r2SCAN+U predicts that SrCo6O11 [P63/mmc] has an average linear CTE at 100 K of 2.9 ppm/K, an average linear CTE at 200 K of 5.8 ppm/K, an average linear CTE at room temperature of 7.7 ppm/K, an average linear CTE at 400 K of 8.7 ppm/K, an average linear CTE at 500 K of 9.3 ppm/K and an average linear CTE at 700 K of 9.9 ppm/K. vdW-DF3-opt1 predicts that Ca2InO3F [P4/nmm] has a hole effective mass mh* harmonically averaged over directions of 0.841 mₑ. HSE predicts that Sn vacancy in rutile SnO2 [P42/mnm] (remark: v_Sn can rearrange into a lower defect) has a metastable (−2/−3) level relative to the valence band maximum of 2.21 eV and a metastable (−2/−3) level's depth below the conduction band minimum of 0.63 eV. r2SCAN with spin–orbit coupling predicts that conduction electrons in BiGa2OF7 [Imm2] has a maximum power factor divided by relaxation time at room temperature of 14 ×10¹⁰ W/(m K² s), a maximum power factor divided by relaxation time at 600 K of 28 ×10¹⁰ W/(m K² s) and a maximum power factor divided by relaxation time at 900 K of 32 ×10¹⁰ W/(m K² s). r²SCAN predicts that an oxygen–titanium divacancy (v_O–v_Ti) in anatase titanium dioxide [I41/amd] has a metastable (−1/−2) level relative to the valence band maximum of 0.37 eV. r²SCAN predicts that Hf4AgZn [P4/mmm] has a perceptual lightness L* of 77, a color coordinate a* of 4, a b* coordinate in CIELAB colour space of -3 and a C*ab of 5. r2SCAN+rVV10 predicts that C15H12Br2O [Cc] has an electron effective mass of 3.90 mₑ. r²SCAN predicts that TmPdSn [P-62m] has a room-temperature resistivity of 38.0 micro-ohm cm. r2SCAN+rVV10 gives amorphous Al52Lu21Hf18Si9 oxide (remark: a learned potential made the glass) a harmonic lattice specific heat CV at 100 K of 0.151 J g⁻¹ K⁻¹, a harmonic lattice specific heat CV at 150 K of 0.236 J g⁻¹ K⁻¹, a harmonic lattice specific heat CV at 200 K of 0.308 J g⁻¹ K⁻¹, a harmonic lattice specific heat CV at 250 K of 0.365 J g⁻¹ K⁻¹, a harmonic lattice specific heat CV at room temperature of 0.409 J g⁻¹ K⁻¹ and a harmonic lattice specific heat CV at 400 K of 0.469 J g⁻¹ K⁻¹. r²SCAN predicts that Ba5Al5Sb [P-6m2] has a centre of gravity of the occupied Sb 5p states with respect to the Fermi energy of -2.17 eV. r²SCAN gives SrScPt2In [I-4m2] a dNN(Pt–Pt) of 2.65 Å, a nearest-neighbour bond length d(Pt–In) of 2.75 Å, a nearest-neighbour bond length d(Sc–Pt) of 2.75 Å and a nearest-neighbour bond length d(Sr–Pt) of 3.35 Å. r2SCAN+rVV10 gives monoclinic SrNb2O6 (011) on an orthorhombic Cd2GeAs4 (100) substrate a work of separation per unit area of 0.584 J/m2, a shortest film–substrate distance of 1.90 Å and an interface dipole Δ of -2.63 eV. r²SCAN predicts that Ta3VCr7Al [P3m1] has a ρλ figure of merit along the worst transport axis of 18.1 ×10⁻¹⁶ Ω m². GGA-PBEsol gives FeCoNi6B4 [Amm2] a near-Fermi-level density of states (DOS, window half-width ≈ 0.4 eV) of 0.777 states/eV per atom, a spin polarisation in the vicinity of the Fermi level of -16.66 %, a maximum local spin moment of 1.660 μ_B and a mixing enthalpy with respect to Fmm2 CoNi3B2 and Fmm2 FeNi3B2 of -2.590 meV per atom. r2SCAN+rVV10 predicts that CeMo6S8 [R-3] has a cell volume per atom of 18.3 A^3/atom. r2SCAN+rVV10 gives K2ReCl5F [I4mm] a Vzz at the K nucleus of 0.45 ×10²¹ V/m², a ηQ(K) of 0.02, a magnitude of e²qQ/h at the K site of 0.659 MHz, a position of the highest-frequency peak in the potassium NQR spectrum of 0.330 MHz, a Vzz at the Re nucleus of -11.6 ×10²¹ V/m² and a ηQ(Re) of 0.00. r2SCAN+rVV10 gives C2H4CdCl2N4 [P21/c] a bulk modulus K of 29 GPa. As measured, unstrained NaZnSb (P4/nmm) has a volume of 24.61 Å³/atom (diffraction). MACE-MPA-0 (machine-learned potential) predicts that sodium zinc antimonide (NaZnSb) [P4/nmm] (+1.5% (001) biaxial strain) has a cell volume per atom of 25.8 A^3/atom. When Sr3GaN3 (P63/m) is measured, the volume is 19.25 Å³/atom (235 K, diffraction). first-order quasi-harmonic phonons in HSE06 (with r2SCAN's k-mesh correction) predicts that Sr3GaN3 [P63/m] has a mean atomic volume at room temperature from the HSE06 hybrid functional with lattice vibrations included of 19.39 A^3/atom and a HSE06 share of the thermal expansion from γ > 0 modes offset by γ < 0 modes at room temperature of 0.00 %. r²SCAN gives V2MoPt [P4/mmm] a cell volume per atom of 14.4 A^3/atom. r²SCAN gives Sc4IrAl [F-43m] a Sc 3d contribution to N(EF) in states per eV per Sc atom of 0.63, an Ir 5d contribution to N(EF) in states per eV per Ir atom of 0.094 and an Al 3p contribution to N(EF) in states per eV per Al atom of 0.19. r2SCAN shifted to the HSE06 gap with spin–orbit coupling predicts that K2UOSe3 [Immm] has a computed excess of the optical onset over the energy gap of 0.09 eV, a direct absorption coefficient at 589 nm of 14 per μm and an ideal PCE at 0.5 μm absorber thickness (direct transitions only) of 27.9 %. HSE predicts that a Fe–Sc defect pair (Fe_Ga–Sc_Ga) in α-gallium nitride has a (+1/0) level relative to the valence band maximum of 0.01 eV, a (+1/0) level's depth below the conduction band minimum of 3.18 eV, a (0/−1) level relative to the valence band maximum of 2.71 eV and a (0/−1) level's depth below the conduction band minimum of 0.49 eV. r2SCAN+rVV10 predicts that amorphous Hf31Zr24Mg23Al22 oxide (remark: a learned potential made the glass; this method failed its lab check; its conductivities tend to be low) has a 100 K thermal conductivity by the Allen-Feldman (AF) method of 0.419 W/(m K), a 150 K thermal conductivity by the Allen-Feldman (AF) method of 0.613 W/(m K), a 200 K thermal conductivity by the Allen-Feldman (AF) method of 0.760 W/(m K), a 250 K thermal conductivity by the Allen-Feldman (AF) method of 0.866 W/(m K), a 400 K thermal conductivity by the Allen-Feldman (AF) method of 1.04 W/(m K) and a 500 K thermal conductivity by the Allen-Feldman (AF) method of 1.09 W/(m K).